Ca8Pt3Au2 (Cmmm) was studied in r²SCAN, where its bandwidth of hyperbolic dispersion equals 0.00 eV and its mean imaginary dielectric constant ε₂ due to interband transitions at wavelengths of 800 to 2500 nm equals 36. Within r²SCAN, SnRh₂La₂ (P4/mbm) is found to have a 5d-projected local density of states at the Fermi level per eV per lanthanum atom of 0.44, a 4f-projected local density of states at the Fermi level per eV per lanthanum atom of 0.073, a 4d-projected local density of states at the Fermi level per eV per rhodium atom of 0.39, a 5s-projected local density of states at the Fermi level per eV per tin atom of 0.032 and a 5p-projected local density of states at the Fermi level per eV per tin atom of 0.56. Within r²SCAN, NaSrTa2O6F (Imma) is found to have a ΔEf of -3.26 eV/atom. Within r²SCAN, Cu₃Pd₄Sb₂ (C2/m) (remark: metallic, and in good metals electrons carry most of the heat) is found to have a B/G of 4.15, a speed of sound (longitudinal) of 4.30 km s⁻¹, a vt of 1.84 km s⁻¹, a mean acoustic wave velocity of 2.07 km s⁻¹, a Debye temperature (ΘD) of 249 K and a minimum lattice contribution to the thermal conductivity of 0.72 W/(m K). When HgS (F-43m) is measured, the formation enthalpy is -46.7 kJ/mol (298.15 K, critically selected value). metacinnabar (HgS) was studied in r²SCAN, where its ΔEf equals -0.21 eV/atom. TlK₂CsCl₄ (P2/m) ((001) in-plane biaxial strain of +1.6%) was studied in PBEsol, where its softest optical mode frequency at q = 0 (negative if unstable) equals 30.04 cm⁻¹, its relative permittivity εr (electronic contribution, averaged over directions) equals 2.822 and its orientationally averaged refractive index in the long-wavelength limit equals 1.680. As measured, undoped ZnS (4H, P63mc) has a band gap of 3.85 eV. Within DSH, niobium at the zinc position (site 2 of 2) in 4H-ZnS (site fraction 1/16) (remark: doubtful) is found to have a calculated largest energy gap near the Fermi level of 1.503 eV. Within r²SCAN, Ag2O3 (Fdd2) (remark: signs depend on the cell's orientation) is found to have a piezoelectric constant d15 of 8.6 pC/N, a piezoelectric constant d24 of -0.6 pC/N, a piezoelectric constant d31 of 2.2 pC/N, a piezoelectric constant d32 of 1.2 pC/N and a piezoelectric constant d33 of -2.2 pC/N. SnSe2 (P63/mmc) was studied in HSE06 (remark: doubtful: it includes the strain energy of another functional's geometry), where its energy relative to the I4/mcm phase equals 116.7 meV/atom. Within r²SCAN, Co2Ni3Pt (R-3m) is found to have a fractional change in magnetic moment per fractional change in volume of 0.52 and a bulk modulus −V(∂P/∂V) of 220 GPa. Within HSE06, AgCu2Al4 (Cmmm) is found to have a calculated energy band gap of 0.00 eV. Ba2Pd6GaGe (C2/m) was studied in r²SCAN, where its nearest-neighbour Pd–Ge distance equals 2.48 Å, its nearest-neighbour Pd–Ga distance equals 2.53 Å and its nearest-neighbour Ba–Pd distance equals 3.19 Å. Within r²SCAN, Zn₂Au₃ (Fdd2) is found to have a mean imaginary dielectric constant ε₂ due to interband transitions at wavelengths of 800 to 2500 nm of 38. Rh₄NiCo (C2/m) was studied in r²SCAN, where its ΔEf equals 0.05 eV/atom. Within r²SCAN, pyrite-type NiS2 (Pa-3) is found to have a principal component of the electric field gradient at the nickel site of -2.01 ×10²¹ V/m², an asymmetry parameter of the electric field gradient at Ni of 0.32, an abs(CQ) for Ni of 7.85 MHz, a highest nuclear quadrupole resonance frequency of nickel of 3.99 MHz, a principal component of the electric field gradient at the sulfur site of 20.5 ×10²¹ V/m² and an asymmetry parameter of the electric field gradient at S of 0.00. Within r²SCAN, Ga4CO4 (I-4) (+1.5% uniaxial strain along [110]) is found to have a softest optical mode frequency at q = 0 (negative if unstable) of 158.0 cm⁻¹, a relative permittivity εr (electronic contribution, averaged over directions) of 4.095 and an orientationally averaged refractive index in the long-wavelength limit of 2.024. Within r²SCAN+rVV10 and r²SCAN, ZrGeTe₄ (Cmc2₁) is found to have a peak electromechanical coupling k² of the shear thickness mode of 3.1 %, a maximum e31,f of a clamped film of 0.19 C/m2 and a maximum harvesting FOM (e31,f)²/(ε_0ε_r) of 0.3 GPa. Within r²SCAN+U, FeBiO₄ (I4₁md) is found to have a spacing between the uppermost valence band and the next one of like spin of 0.03 eV. CrBeCsSe₃ (Cmcm) (absolute temperature 300 K) was studied in r²SCAN+rVV10, where its cubic anharmonic force as a percentage of the harmonic force at classical thermal displacements equals 20, its four-phonon share of heat-carrying phonon scattering in per cent equals 11 and its percentage contribution of tunneling to thermal conductivity equals 2. tetragonal PdSe(001) deposited on cubic GaAs(100), lattice match 2 was studied in r²SCAN+rVV10, where its W_sep equals 1.25 J/m², its minimum distance across the interface d_min equals 2.36 Å and its interface dipole potential step ΔV equals 0.410 eV. Within r²SCAN, WRhPt (I4mm) is found to have a DOS at the Fermi level (SOC included) of 0.71 per eV per atom and an atomisation energy per atom including spin-orbit effects of 6.23 eV/atom. Within r²SCAN+rVV10, La₂Te₂S (Cmc2₁) is found to have a G of 21.1 GPa, a Young's modulus E of 55.7 GPa, a Poisson ratio of 0.32, a crystal density of 5.66 g/cm^3, a bulk modulus −V(∂P/∂V) of 50.6 GPa and a universal anisotropic index of 0.42. CuZn(110) on an Y₂SiO₅(1̄11) substrate was studied in r²SCAN+rVV10 (remark: this method failed a lab check: a work of adhesion's change between two substrates), where its W_sep equals 1.00 J/m², its W_adh (upper limit 2 × metal surface energy) equals 1.00 J/m² and its angle of contact equals 112 degrees. Within r²SCAN, HfY₂S₅ (Pnma) (absolute temperature 300 K) is found to have a lattice thermal conductivity along the a axis within a single 100 nm grain of 1.8 W/(m K), a grain-interior phonon thermal conductivity parallel to b at 100 nm grain size of 2.6 W/(m K) and a lattice contribution to the thermal conductivity along c within one grain of size 100 nm of 2.4 W/(m K). Li₄Ge₅O₁₂ (P1̄) was studied in r²SCAN, where its energy separation between the two highest valence bands equals 0.00 eV. In₂Rh (Fm3̄m) (with the lattice vectors of AuIn₂) was studied in r²SCAN, where its mean density of states in a window of roughly ±0.2 eV centred on EF equals 0.556 states/eV per atom, its avg. Fermi velocity vF equals 8.021 10⁵ m/s, its isotropically averaged Drude plasma energy equals 6.631 eV and its orientation-averaged ρλ product equals 9.803 10⁻¹⁶ Ω m². AgF (P6₃/mmc) ((0001) in-plane biaxial strain of -1.2%) was studied in PET-OMat-S (machine-learned potential), where its softest optical mode frequency at q = 0 (negative if unstable) equals 48.23 cm⁻¹. Within HSE06, C₁₃H₁₆O₂ (P2₁) is found to have a calculated energy band gap of 4.36 eV. Pd₂Te (I4/mmm) was studied in r²SCAN, where its bandwidth of hyperbolic dispersion equals 0.00 eV and its mean imaginary dielectric constant ε₂ due to interband transitions at wavelengths of 800 to 2500 nm equals 13. Al2PAs (I-42d) was studied in PBEsol (remark: doubtful), where its me* equals 0.31 m_0. Within r²SCAN, SnO2 (Pbcn) is found to have a Sn 5s orbital occupancy per atom of 0.6, a centroid of the occupied Sn 5s PDOS (E_VBM = 0) of -6.47 eV, a Sn 5p orbital occupancy per atom of 0.9, a centroid of the occupied Sn 5p PDOS (E_VBM = 0) of -3.69 eV, an O 2p orbital occupancy per atom of 5.0 and a centroid of the occupied O 2p PDOS (E_VBM = 0) of -2.25 eV. In the lab, FeBaF4 (Cmc21) shows a density of 4.74 g/cm³. FeBaF₄ (Cmc2₁) was studied in r²SCAN+U, where its G equals 24.3 GPa, its Young's modulus E equals 64.0 GPa, its Poisson ratio equals 0.32, its crystal density equals 4.88 g/cm^3, its bulk modulus −V(∂P/∂V) equals 55.4 GPa and its universal anisotropic index equals 0.68.